Values from experiment

formula & method & conventional cell volume [Å³] \\
\hline
GdP (NaCl type, Fm-3m, 8 atoms per cell) & experiment & 187.4 \\
NpFe2 (Fd-3m, 24 atoms per cell, diffraction) & experiment & 364.7 \\